According to r²SCAN+U, La7Mo7O30 in R-3 (at 600 K) has a phonon frequency below which 50% of the heat is carried for a grain size of 100 nm of 48 cm^-1 and a phonon frequency below which 90% of the heat is carried for a grain size of 100 nm of 261 cm^-1.
At the HSE level, Si replacing Al (Si_Al) in tetragonal MgInAlTe4 in I-4, No. 82 shows an ε(+/0) − E_v of 1.85 eV, an E_c − ε(+/0) of 0.33 eV, an ε(0/−) − E_v of 1.86 eV and an E_c − ε(0/−) of 0.32 eV.
At the r²SCAN+U level, rhombohedral La2ZnCoO6 in R-3, No. 148 shows an antiferromagnetic ordering temperature of 4.0 K, a mean-field transition temperature T_MF of 6.6 K, a Weiss temperature θ_W of -18 K, a spin-wave bandwidth of 6.3 meV, a maximum magnon propagation speed of 4.2 km s⁻¹ and a smallest spin wave velocity of 1.2 km s⁻¹.
According to r²SCAN, orthorhombic Sr6Au5Bi in Cmmm, No. 65 has a N(E_F) with SOC of 0.50 per eV per atom.
According to r²SCAN+rVV10, monoclinic K3Tl2AgCl6 in C2/m, No. 12 has a hole effective mass along a direction 2° from [10−1] of 13 m0 and a hole effective mass along a direction 4° from [101] of 28 m0.
According to r²SCAN, tetragonal Ti4NiZn5 in P4/mmm, No. 123 has an abs. cross section per particle volume (small sphere in water, 400–700 nm) of 16 μm²/μm³ and an abs. cross section per particle volume (small sphere in water, 700–1350 nm) of 6.4 μm²/μm³.
According to r²SCAN, monoclinic Mg3Rh4B2 in P2/m, No. 10 has a stiffness coefficient c44 of 62.3 GPa, a stiffness coefficient c55 of 83.6 GPa, a stiffness coefficient c66 of 61.6 GPa, a stiffness coefficient c15 of 19.5 GPa, a stiffness coefficient c25 of -2.6 GPa and a stiffness coefficient c35 of 5.1 GPa.
According to r²SCAN, tetragonal Y3ScGa12 in P4/mmm, No. 123 has an ε_2 at 3 eV excluding the intraband (Drude) term of 13 and an ε_2 at 5 eV excluding the intraband (Drude) term of 7.1.
According to r²SCAN, the (100) surface plane of FeB-type YCu (outermost layer Y, subsurface Cu) has a specific surface energy of 1.31 J m⁻².
According to r²SCAN, tetragonal Ga2SbBi in I-42d, No. 122 has a formation energy from the elements of -0.12 eV atom⁻¹.
At the MACE-MPA-0 (machine-learned potential) level, CsCl-type BaS (under an applied pressure of 1.5 GPa) shows a cell volume per atom of 27.9 Å³/atom. Experimentally, BaS (Fm-3m) at ambient pressure has a volume of 32.58 Å³/atom (diffraction).
According to r²SCAN, orthorhombic BaP10 in Cmc21, No. 36 (remark: signs depend on the cell's orientation) has a linear electro-optic coefficient r33 of -1.23 pm/V, a linear electro-optic coefficient r42 of 0.80 pm/V, a linear electro-optic coefficient r13 of -0.59 pm/V, a linear electro-optic coefficient r23 of 0.24 pm/V and a linear electro-optic coefficient r51 of 0.03 pm/V.
According to GGA-PBEsol, tetragonal YIn2AlN4 in I-4, No. 82 has an elastic constant C33 of 184.0 GPa, an elastic constant C44 of 68.41 GPa, a Poisson's ratio (Voigt–Reuss–Hill average) of 0.346, a polycrystalline longitudinal sound velocity of 6.029 km s⁻¹, a polycrystalline shear wave velocity of 2.925 km s⁻¹ and a Θ_D (elastic) of 400.6 K.
At the the RPA on the bulk modulus (on r²SCAN's orbitals) level, MAX-phase Ta2GaC shows a RPA bulk modulus of 209 GPa.
At the optB86b-vdW level, trigonal Al2P in P-3m1, No. 164 shows a formation energy from the elements of 0.08 eV atom⁻¹.
At the optB86b-vdW level, RbH2PO4 in I-42d shows a computed bandgap of 5.58 eV.
According to HSE, monoclinic K2Th2PuTe6 in C2/m, No. 12 has a computed bandgap of 0.42 eV.
At the r²SCAN level, cubic Mg6SnO8 in Fm-3m, No. 225 shows a cell volume per atom of 10.4 Å³/atom.
According to r²SCAN + SOC, holes in NbO2I in Pnma (remark: The undoped crystal's own electrons and holes change the coefficient by 10 μV/K or more up to 10¹⁸ per cm³ at 900 K, and the second set's often at heavier doping and lower temperature too. Those values hang on the gap, and on giving electrons and holes the same relaxation time. r2SCAN usually makes a gap too narrow. HSE06 gives these bands a gap of 1.67 eV) has a thermoelectric power at 300 K and a carrier density of 1e+18 cm⁻³ of 586 μV/K, a thermoelectric power at 300 K and a carrier density of 1e+19 cm⁻³ of 389 μV/K, a thermoelectric power at 300 K and a carrier density of 1e+20 cm⁻³ of 203 μV/K and a thermoelectric power at 300 K and a carrier density of 1e+21 cm⁻³ of 64 μV/K.
At the r²SCAN+rVV10 level, the (100) surface of TlBiTe2 in Fd-3m shows a surface ionization potential (IP) of 4.82 eV.
According to r²SCAN, orthorhombic NaCu2O2 in Pnma, No. 62 (T = 300 K) has a phonon frequency below which 50% of the heat is carried of 70 cm^-1 and a phonon frequency below which 90% of the heat is carried of 197 cm^-1.
At the r²SCAN level, EuSnTeO6 in P312 (at 600 K) shows an a-axis phonon thermal conductivity κ_ph of 3.2 W/(m K), a κ_L,b of 3.2 W/(m K) and a κ_L,c of 1.9 W/(m K).
At the r²SCAN shifted to the HSE06 gap level, tetragonal LaCdAsO in P4/nmm, No. 129 shows a computed absorption onset relative to the band gap of 0.05 eV, a direct absorption onset at α = 10 μm⁻¹ of 2.52 eV, an absorption coefficient at 589 nm from direct transitions of 2.5 per μm and a maximum theoretical PV efficiency for a 0.5-micrometer-thick absorber (direct absorption only) of 23.7 %.
According to r²SCAN, orthorhombic Tl2Cu2S3 in Pnma, No. 62 has a band center ε_3p − E_VBM of occupied S states of -3.69 eV.